r2SCAN meta-GGA predicts that orthorhombic CaIrSi2 (space group Cmcm, #63) has a theoretical density of 6.55 g/cm3, a cohesion energy of 5.44 eV per atom and an electronic density of states at the Fermi level N(EF) of 0.389 per eV per atom.

r2SCAN meta-GGA gives orthorhombic Tb2Co2Al (space group Immm, #71) (remark: 4f moments left out) a largest site-resolved magnetic moment of 1.19 μ_B, a magnetization of 0.00 T, an unsigned degree of spin polarisation at EF of 0.0 % and an energy gain of the FM state over the most stable alternative spin configuration of -11 meV per magnetic atom. When it is measured, the ordered moment is 8.86 μB (polycrystal, for Tb, 2 K, neutron diffraction).

r2SCAN+rVV10 gives orthorhombic KBiO2 (space group Fdd2, #43) a volume per atom of 18 Å³/atom. Measurements on KBiO2 (C2/c) find a volume of 18.92 Å³/atom (diffraction).

GGA-PBEsol gives TiNiSb (space group F-43m) an incompressibility of 140 GPa.

r2SCAN meta-GGA predicts that cubic TcIr7 (space group Fm-3m, #225) has a magnetic moment per atom of 0.0 μ_B/atom.

r2SCAN meta-GGA gives orthorhombic Zr2Pt2BeSi (space group Pmn21, #31) (treated as non-magnetic) a theoretical density of 10.72 g/cm3, a cohesion energy of 6.26 eV per atom and an electronic density of states at the Fermi level N(EF) of 0.65 per eV per atom.

VASP (PBE, rigid bands) gives CH3|Ge4|H with 4.5×10¹² holes per cm² a gate voltage of 0.697 V and a capacitive equivalent thickness of 1.84 nm.

r2SCAN+U predicts that tetragonal FeSnF5 (space group I4, #79) has a largest site-resolved magnetic moment of 3.99 μ_B, a magnetization of 0.00 T and an energy gain of the FM state over the most stable alternative spin configuration of -31 meV per magnetic atom.